First-principles data

BaPbS2 [R-3m]
functional: r2SCAN+rVV10, without spin-orbit coupling, over all directions
electron effective mass: 0.34 m₀

MgS [R3m], F on S's site, site 3a at 0 0 0.53, in the growth that favours it most
functional: r2SCAN with HSE06 band edges
defect formation energy at the valence band maximum (q = +1): -1.70 eV
defect formation energy at the valence band maximum (q = 0): 2.00 eV
defect formation energy at the valence band maximum (q = -1): 5.99 eV

trigonal Hg1 S8 Zn7 [#156]
functional: Stillinger-Weber (force field)
bulk modulus B: 76 GPa

MnSbTe [P3m1]
functional: r2SCAN+rVV10
N(E$_{F}$) with SOC: 0.42 per eV per atom

hexagonal Ag1 As1 Ba1 [#194], Ag vacancy defect (Vac$_{Ag}$)
functional: r2SCAN+rVV10 with HSE06 band edges
(0/1-) defect level above the top of the valence band: 0.01 eV
(0/1-) defect level below the bottom of the conduction band: 0.68 eV

cubic Ir1 Nb1 Si1 [#216]
functional: r²SCAN
lowest Γ-point phonon frequency excluding acoustic modes (imaginary reported as negative): 233.0 cm⁻¹

SiS2 [P6322]
functional: GGA-PBEsol
remark: without LO-TO splitting
ω$_{max}$(Γ): 617 cm⁻¹
expt.: SiS2 (bulk chain structure of edge-sharing tetrahedra, Ibam): highest zone-centre phonon = 630 cm⁻¹ (Raman)

Mn3B7O13F [R3c]
functional: r2SCAN+U
m$_{h}$* (ab plane): 17 m₀
effective mass of holes in the c direction: 40 m₀